DFT results

## Mg$_3$RhBi (space group #6)
r2SCAN results
energy above the convex hull: 136 meV per atom
E$_{coh}$ per atom: 2.82 eV per atom
electronic DOS g(E$_F$): 0.32 per eV per atom
bare linear specific-heat coefficient γ$_b$: 3.80 mJ/(mol K²)
theoretical density: 6.01 g/cm^3
formation energy with SOC: -0.232 eV per atom

## Mn$_8$N (space group #139)
r2SCAN results
energy above the convex hull: 14 meV per atom
E$_{coh}$ per atom: 3.56 eV per atom
electronic DOS g(E$_F$): 0.61 per eV per atom
bare linear specific-heat coefficient γ$_b$: 12.96 mJ/(mol K²)
theoretical density: 6.15 g/cm^3

## Ni3Pd (space group I4/mmm)
r2SCAN results
energy above the convex hull: 48 meV per atom
E$_{coh}$ per atom: 4.47 eV per atom
electronic DOS g(E$_F$): 1.25 per eV per atom
bare linear specific-heat coefficient γ$_b$: 11.76 mJ/(mol K²)
theoretical density: 9.99 g/cm^3

## Np$_2$CmO$_6$ (space group #164)
r2SCAN results
energy above the convex hull: 21 meV per atom
E$_{coh}$ per atom: 6.83 eV per atom
electronic DOS g(E$_F$): 0.60 per eV per atom
bare linear specific-heat coefficient γ$_b$: 1.70 ×10⁻⁴ k_B/K per atom
theoretical density: 11.32 g/cm^3
net magnetic moment: 12 μB per formula unit

## Ca3Mg7Al2 (space group R-3m)
r2SCAN results
energy above the convex hull: 64 meV per atom
E$_{coh}$ per atom: 2.21 eV per atom
electronic DOS g(E$_F$): 0.50 per eV per atom
bare linear specific-heat coefficient γ$_b$: 14.2 mJ/(mol K²)
theoretical density: 1.85 g/cm^3

## NiRhB (space group #216)
r2SCAN results
energy above the convex hull: 39 meV per atom
E$_{coh}$ per atom: 5.71 eV per atom
electronic DOS g(E$_F$): 0.68 per eV per atom
bare linear specific-heat coefficient γ$_b$: 4.80 mJ/(mol K²)
theoretical density: 8.99 g/cm^3

## La2CrSi2 (space group C2/m)
r2SCAN results
energy above the convex hull: 27 meV per atom
E$_{coh}$ per atom: 4.76 eV per atom
electronic DOS g(E$_F$): 0.12 per eV per atom
bare linear specific-heat coefficient γ$_b$: 1.40 mJ/(mol K²)
theoretical density: 5.43 g/cm^3

## Sc2Zr4Al3N3 (space group C2/c)
r2SCAN results
energy above the convex hull: 121 meV per atom
E$_{coh}$ per atom: 5.89 eV per atom
electronic DOS g(E$_F$): 0.28 per eV per atom
bare linear specific-heat coefficient γ$_b$: 7.9 mJ/(mol K²)
theoretical density: 4.89 g/cm^3

## Hf$_6$Rh$_5$Zn (space group #71)
r2SCAN results
energy above the convex hull: 75 meV per atom
E$_{coh}$ per atom: 6.33 eV per atom
electronic DOS g(E$_F$): 0.74 per eV per atom
bare linear specific-heat coefficient γ$_b$: 21.0 mJ/(mol K²)
theoretical density: 13.13 g/cm^3
formation energy with SOC: -0.762 eV per atom

## Hf$_3$PtAu$_2$Zn$_3$ (space group #189)
r2SCAN results
energy above the convex hull: 40 meV per atom
E$_{coh}$ per atom: 4.58 eV per atom
electronic DOS g(E$_F$): 0.57 per eV per atom
bare linear specific-heat coefficient γ$_b$: 11.97 mJ/(mol K²)
theoretical density: 13.84 g/cm^3
formation energy with SOC: -0.605 eV per atom

## ScMnAl (space group #74)
r2SCAN results
energy above the convex hull: 12 meV per atom
E$_{coh}$ per atom: 4.01 eV per atom
electronic DOS g(E$_F$): 0.76 per eV per atom
bare linear specific-heat coefficient γ$_b$: 5.34 mJ/(mol K²)
theoretical density: 3.99 g/cm^3

## cubic K2IrCl6 (space group Fm-3m)
r2SCAN+rVV10 results
energy above the convex hull: 0.0 meV per atom
E$_{coh}$ per atom: 3.41 eV per atom
electronic DOS g(E$_F$): 0.56 per eV per atom
bare linear specific-heat coefficient γ$_b$: 11.88 mJ/(mol K²)
theoretical density: 3.63 g/cm^3
formation energy with SOC: -1.504 eV per atom
expt.: formation enthalpy = -1197 kJ/mol (single crystal, 298 K)

## Nb$_2$CrMn (space group #225)
r2SCAN results
energy above the convex hull: 105 meV per atom
E$_{coh}$ per atom: 4.80 eV per atom
electronic DOS g(E$_F$): 0.44 per eV per atom
bare linear specific-heat coefficient γ$_b$: 4.16 mJ/(mol K²)
theoretical density: 8.36 g/cm^3

## Mn$_4$Fe$_2$GeSi (space group #115)
r2SCAN results
energy above the convex hull: 45 meV per atom
E$_{coh}$ per atom: 4.01 eV per atom
electronic DOS g(E$_F$): 0.41 per eV per atom
bare linear specific-heat coefficient γ$_b$: 7.68 mJ/(mol K²)
theoretical density: 7.24 g/cm^3

## beta-AuSe (space group C2/m)
r2SCAN results
energy above the convex hull: 39 meV per atom
E$_{coh}$ per atom: 3.07 eV per atom
electronic DOS g(E$_F$): 0.11 per eV per atom
bare linear specific-heat coefficient γ$_b$: 0.52 mJ/(mol K²)
theoretical density: 9.64 g/cm^3
formation energy with SOC: -0.080 eV per atom
expt.: formation enthalpy = -3.9 kJ/mol (β, 298 K)

## Pa$_2$Se$_2$S (space group #166)
r2SCAN+rVV10 results
energy above the convex hull: 37 meV per atom
E$_{coh}$ per atom: 6.10 eV per atom
electronic DOS g(E$_F$): 0.78 per eV per atom
bare linear specific-heat coefficient γ$_b$: 9.15 mJ/(mol K²)
theoretical density: 8.45 g/cm^3
formation energy with SOC: -1.690 eV per atom

## Cu$_2$MnCr$_3$O$_8$ (space group #166)
r2SCAN+U results
energy above the convex hull: 12 meV per atom
electronic DOS g(E$_F$): 0.22 per eV per atom
bare linear specific-heat coefficient γ$_b$: 7.3 mJ/(mol K²)
theoretical density: 5.38 g/cm^3

## Y$_3$ScZn$_8$ (space group #160)
r2SCAN results
energy above the convex hull: 71 meV per atom
E$_{coh}$ per atom: 2.72 eV per atom
electronic DOS g(E$_F$): 0.58 per eV per atom
bare linear specific-heat coefficient γ$_b$: 16.4 mJ/(mol K²)
theoretical density: 6.32 g/cm^3

## YAuGe (space group #186)
r2SCAN results
energy above the convex hull: 0.0 meV per atom
E$_{coh}$ per atom: 4.73 eV per atom
electronic DOS g(E$_F$): 0.13 per eV per atom
bare linear specific-heat coefficient γ$_b$: 0.93 mJ/(mol K²)
theoretical density: 9.48 g/cm^3
formation energy with SOC: -0.942 eV per atom
expt.: Sommerfeld coefficient = 0.66 mJ/(mol K²) (down to 0.5 K, from the heat capacity, on a single crystal)

## Cr$_2$TiTe$_4$ (space group #12)
r2SCAN+rVV10 results
energy above the convex hull: 0.0 meV per atom
E$_{coh}$ per atom: 3.81 eV per atom
electronic DOS g(E$_F$): 0.17 per eV per atom
bare linear specific-heat coefficient γ$_b$: 2.87 mJ/(mol K²)
theoretical density: 6.30 g/cm^3
formation energy with SOC: -0.602 eV per atom

## Sr2Mg6Al (space group C2/m)
r2SCAN results
energy above the convex hull: 65 meV per atom
E$_{coh}$ per atom: 1.99 eV per atom
electronic DOS g(E$_F$): 0.44 per eV per atom
bare linear specific-heat coefficient γ$_b$: 9.36 mJ/(mol K²)
theoretical density: 2.31 g/cm^3

## La2MgZn3In4 (space group P-4m2)
r2SCAN results
energy above the convex hull: 23 meV per atom
E$_{coh}$ per atom: 2.84 eV per atom
electronic DOS g(E$_F$): 0.30 per eV per atom
bare linear specific-heat coefficient γ$_b$: 7.0 mJ/(mol K²)
theoretical density: 6.73 g/cm^3

## CrNi$_4$Cu (space group #123)
r2SCAN results
energy above the convex hull: 42 meV per atom
E$_{coh}$ per atom: 4.29 eV per atom
electronic DOS g(E$_F$): 1.07 per eV per atom
bare linear specific-heat coefficient γ$_b$: 15.12 mJ/(mol K²)
theoretical density: 8.84 g/cm^3

## ZrPtIn$_5$ (space group #123)
r2SCAN results
energy above the convex hull: 85 meV per atom
E$_{coh}$ per atom: 3.70 eV per atom
electronic DOS g(E$_F$): 0.40 per eV per atom
bare linear specific-heat coefficient γ$_b$: 6.58 mJ/(mol K²)
theoretical density: 9.19 g/cm^3
formation energy with SOC: -0.362 eV per atom